According to DFT (r2SCAN), Zr₂MnFe₃ (R-3m, rhombohedral) has a largest atomic moment of 2.88 μB, a magnetisation of 0.91 T, a size of the spin polarisation at Fermi level of 15 % and a lead of parallel spins over the best other order of 88 meV per magnetic atom.
According to DFT (r2SCAN), TiTa₂Mo (100) (F-43m, cubic) has a surface energy of 2.55 J/m².
At the r2SCAN shifted to the HSE06 gap level, Ba3Ca3Cr2N8 (P212121) shows a refractive index at 589 nm (along a) of 2.69, a refractive index at 589 nm (along b) of 2.67 and a refractive index at 589 nm (along c) of 2.69.
According to r2SCAN with HSE06 band edges, a Br atom occupying a S lattice site (BrS) in KPt₂S₃ (R-3m, rhombohedral) has a transition level above valence band (+1/0) of 1.20 eV, a transition level below conduction band (+1/0) of 0.92 eV, a transition level above valence band (0/-1) of 1.83 eV and a transition level below conduction band (0/-1) of 0.29 eV.
According to DFT (r2SCAN), Ce8C4O3 (C2/m) has an electrons per atom (filled shells, Ce 5d) of 2.0, a band centre from the Fermi level (filled shells, Ce 5d) of -2.54 eV, an electrons per atom (filled shells, Ce 4f) of 1.0, a band centre from the Fermi level (filled shells, Ce 4f) of -0.69 eV, an electrons per atom (filled shells, C 2p) of 3.0 and a band centre from the Fermi level (filled shells, C 2p) of -1.84 eV.
According to r2SCAN+rVV10, Ba₅In₂Bi₆ (Pbam, orthorhombic) has a volume of 39.9 Å³ per atom.
At the DFT (r2SCAN) level, Nb₆BiTe (Pm-3, cubic) shows a density of 9.90 g/cm³, an energy above competing phases of 8 meV/atom, a cohesive energy of 5.51 eV/atom and a states at Fermi level of 0.42 per eV per atom.
According to r2SCAN + SOC, p-type transport in BaCu₂O₄ (I4₁/a, tetragonal) (remark: The undoped crystal's own electrons and holes change the coefficient by 10 μV/K or more up to 10¹⁸ per cm³ at 600 K and up to 10²⁰ at 900 K, and the second set's often at heavier doping and lower temperature too. Those values hang on the gap, and on giving electrons and holes the same relaxation time. r2SCAN usually makes a gap too narrow. HSE06 gives these bands a gap of 2.22 eV; The holes are so heavy that they may hop rather than move in bands, which the calculation assumes) has a Seebeck coefficient at 300 K (doping 1e+18 per cm³) of 843 μV/K, a Seebeck coefficient at 300 K (doping 1e+19 per cm³) of 645 μV/K, a Seebeck coefficient at 300 K (doping 1e+20 per cm³) of 447 μV/K and a Seebeck coefficient at 300 K (doping 1e+21 per cm³) of 251 μV/K.
At the DFT (r2SCAN) level, Rb₂H₇P₃O₉ (P-1, triclinic) shows a hole mass (at 3° from a) of 9.4 m_e.
According to DFT (PBEsol), C15 ScFe₂ has a bulk modulus of 155 GPa.
At the r2SCAN + SOC level, p-type transport in NaSCN (Pnma, orthorhombic) shows a Seebeck coefficient at 300 K (doping 1e+18 per cm³) of 660 μV/K, a Seebeck coefficient at 300 K (doping 1e+19 per cm³) of 462 μV/K, a Seebeck coefficient at 300 K (doping 1e+20 per cm³) of 266 μV/K and a Seebeck coefficient at 300 K (doping 1e+21 per cm³) of 85 μV/K.
At the DFT (r2SCAN) level, D022 VAl₃ (under uniaxial strain of -1.6% in the [100] direction) shows a lowest optical phonon at the zone centre (negative if imaginary) of 230.5 cm⁻¹.
According to DFT (r2SCAN), Zr₂Pd₂CuAuIn₂ (P-4m2, tetragonal) has a nearest neighbours (Cu–In) of 2.81 Å, a nearest neighbours (Pd–In) of 2.81 Å, a nearest neighbours (Zr–Pd) of 2.83 Å and a nearest neighbours (Zr–Au) of 2.87 Å.
When unstrained AlP (zincblende, F-43m) is measured, the smallest direct gap is 3.62 eV (298 K). At the hybrid DFT (HSE06) level, cubic AlP (under uniaxial strain of +2.4% in the [111] direction) shows a theoretical smallest direct gap of 3.872 eV.
At the DFT (r2SCAN) level, Li₂MgPd₄Al (R-3m, rhombohedral) shows a nearest neighbours (Pd–Al) of 2.54 Å, a nearest neighbours (Li–Pd) of 2.57 Å and a nearest neighbours (Mg–Pd) of 2.65 Å.
At the HISS level, CuHg₂AlSe₄ (I-42m, tetragonal) shows a hole mass (harmonic mean over directions) of 0.253 m_e.
According to DFT (r2SCAN), La2Ag2Al (C2/m) has a bulk modulus of 54 GPa.
According to DFT (r2SCAN), Bi₆MoO₁₂ (R-3, rhombohedral) has a shear modulus of 27.5 GPa, a Young's modulus of 72.8 GPa, a Poisson ratio of 0.32, a density of 8.75 g/cm³, a hydrostatic bulk modulus of 67.0 GPa and a universal anisotropy index of 3.4.
In experiments on CoPd3 (alloy, Fm-3m), the saturation moment per atom is 0.85 μB (magnetic induction). At the MVS level, L12 CoPd₃ shows a net magnetic moment of 0.82 μB per atom.
According to DFT (r2SCAN), EuV₂O₆ (C2/m, monoclinic) has a site moments (Eu) of 6.32 μB and a site moments (V) of 0.22 μB.
According to r2SCAN+rVV10, C₁₂H₈O₂N₄ (C2/m, monoclinic) has a shear modulus of 6.9 GPa, a Young's modulus of 18.1 GPa, a Poisson ratio of 0.32, a density of 1.65 g/cm³, a hydrostatic bulk modulus of 14.9 GPa and a universal anisotropy index of 15.
At the r2SCAN + SOC level, WTe₂ (P-6m2, hexagonal) (remark: The undoped crystal's own electrons and holes change the coefficient by 10 μV/K or more up to 10¹⁹ per cm³ at 900 K, and the second set's often at heavier doping and lower temperature too. Those values hang on the gap, and on giving electrons and holes the same relaxation time. r2SCAN usually makes a gap too narrow) shows a undoped Seebeck coefficient with scattering by density of states (600 K) of 425 μV/K and a undoped Seebeck coefficient with scattering by density of states (900 K) of 255 μV/K.
At the DFT (PBEsol) level, AuAsO₂ (P2₁/m, monoclinic) (biaxially strained by +0.8% in the (001) plane) shows a longest distance from Au to its first shell of neighbours of 2.058 Å and a strain normal to the (001) plane of -0.888 %.
At the hybrid DFT (HSE06) level, Ag₅Cu (010) (Amm2, orthorhombic) (5.6 Å thick film) shows a theoretical band gap of 0.00 eV.